Calculated properties

Formula	Space group	System	Method	Result	measured
Ag3OI	Pm-3m	-	MACE-MPA-0 (machine-learned potential)	shear modulus (Hill average) 10.26 GPa; Young's modulus (Hill average) 29.30 GPa; elastic constant C11 83.47 GPa; elastic constant C12 60.59 GPa; elastic constant C44 9.54 GPa; Poisson's ratio (Hill average) 0.428	-
B₂NP	P3m1	-	PET-OMAD-S (machine-learned potential)	shear modulus (Hill average) 164.1 GPa; Young's modulus (Hill average) 392.9 GPa; elastic constant C11 384.4 GPa; elastic constant C12 87.55 GPa; elastic constant C13 106.6 GPa; elastic constant C33 629.5 GPa	-
TaTiC₂	P4/mmm	-	PBEsol	shear modulus (Hill average) 214.7 GPa; Young's modulus (Hill average) 522.8 GPa; highest zone-centre vibration of the computed cell 647.6 cm⁻¹; energy of mixing from TaC and TiC in the Fm-3m structure -66.28 meV/atom; Poisson's ratio (Hill average) 0.217; longitudinal speed of sound in a polycrystal 7.707 km/s	-
1T-HfSe2	P-3m1	-	PBE+D3(BJ)	shear modulus (Hill average) 27.12 GPa; Young's modulus (Hill average) 65.26 GPa; elastic constant C11 120.7 GPa; elastic constant C12 23.39 GPa; elastic constant C13 8.84 GPa	-
LaAgSb2	P4/nmm	at 8 GPa	PET-OMAD-S (machine-learned potential)	shear modulus (Hill average) 42.87 GPa; Young's modulus (Hill average) 112.0 GPa; elastic constant C11 150.3 GPa; elastic constant C12 87.22 GPa; elastic constant C13 69.66 GPa; elastic constant C33 121.5 GPa	-
rock-salt InN	Fm3̄m	-	PET-OMAD-S (machine-learned potential)	shear modulus (Hill average) 99.70 GPa; Young's modulus (Hill average) 250.7 GPa; elastic constant C11 270.5 GPa; elastic constant C12 122.7 GPa; elastic constant C44 121.8 GPa; highest zone-centre vibration of the computed cell 489.7 cm⁻¹	-
zircon-type YAsO₄	-	-	PBEsol	shear modulus (Hill average) 56.64 GPa; Young's modulus (Hill average) 149.3 GPa; elastic constant C11 240.3 GPa; elastic constant C12 43.40 GPa; elastic constant C13 93.35 GPa	-
K₄HI₃	Pm3̄m	-	LDA	shear modulus (Hill average) 7.68 GPa; Young's modulus (Hill average) 19.82 GPa; highest zone-centre vibration of the computed cell 225.1 cm⁻¹; Poisson's ratio (Hill average) 0.290; longitudinal speed of sound in a polycrystal 2.947 km/s; transverse speed of sound in a polycrystal 1.603 km/s	-
W2RuPt	Pmm2	-	PET-OMAD-S (machine-learned potential)	shear modulus (Hill average) 135.9 GPa; Young's modulus (Hill average) 354.8 GPa; Poisson's ratio (Hill average) 0.306; longitudinal speed of sound in a polycrystal 5.101 km/s; transverse speed of sound in a polycrystal 2.698 km/s; elastic Debye temperature 366.0 K	-
H₂CdO₂	P3̄m1	+2% biaxial strain in the (0001) plane	PBE+D3(BJ)	shear modulus (Hill average) 23.20 GPa; Young's modulus (Hill average) 59.27 GPa; elastic constant C11 104.1 GPa; elastic constant C12 47.41 GPa; elastic constant C13 20.74 GPa	-
TaNbN₂	P6̄m2	1 + 1 superlattice	PET-OMat-S (machine-learned potential)	shear modulus (Hill average) 218.0 GPa; Young's modulus (Hill average) 536.5 GPa; elastic constant C11 615.7 GPa; elastic constant C12 192.0 GPa; elastic constant C13 151.7 GPa; elastic constant C33 770.8 GPa	-
Cu3Au-type Pt₃In	-	-	PET-OMAD-S (machine-learned potential)	shear modulus (Hill average) 61.13 GPa; Young's modulus (Hill average) 166.7 GPa; elastic constant C11 256.9 GPa; elastic constant C12 175.9 GPa; elastic constant C44 80.58 GPa; Poisson's ratio (Hill average) 0.363	-
zinc-blende ZnS	F4̄3m	+1.2% biaxial strain in the (001) plane	PBEsol	shear modulus (Hill average) 34.49 GPa; Young's modulus (Hill average) 89.97 GPa; energy relative to the unstrained cell 1.156 meV/atom; Poisson's ratio (Hill average) 0.304; longitudinal speed of sound in a polycrystal 5.411 km/s	unstrained ZnS (F-43m): shear modulus 30.9 GPa (isotropic average of measured elastic constants); unstrained ZnS (sphalerite, F-43m): Poisson's ratio 0.29 (CVD material), longitudinal speed of sound 5.36 km/s; unstrained ZnS (zincblende, F-43m): Young's modulus 75 GPa
tetragonal ZrH₂	-	-	PET-OMAD-S (machine-learned potential)	shear modulus (Hill average) 22.67 GPa; Young's modulus (Hill average) 64.21 GPa; elastic constant C11 183.7 GPa; elastic constant C12 108.3 GPa; elastic constant C13 112.1 GPa; elastic constant C33 135.2 GPa	-
Si	-	-	SCC-DFTB (tight binding)	shear modulus (Hill average) 61.96 GPa; Young's modulus (Hill average) 153.5 GPa; elastic constant C11 158.5 GPa; elastic constant C12 67.41 GPa; elastic constant C44 76.16 GPa	shear modulus 66.6 GPa (isotropic aggregate from single-crystal data), Young's modulus 179 GPa (diamond cubic, 298 K), C11 165.8 GPa (single crystal, 300 K), C12 63.93 GPa (diamond, 298 K, p-type, 410 ohm cm, ultrasound), C44 80 GPa (cubic, single crystal, 298 K, adiabatic)
B1 ScSe	-	-	MACE-MPA-0 (machine-learned potential)	shear modulus (Hill average) 38.41 GPa; Young's modulus (Hill average) 97.94 GPa; elastic constant C11 187.2 GPa; elastic constant C12 15.12 GPa; elastic constant C44 20.85 GPa; Poisson's ratio (Hill average) 0.275	-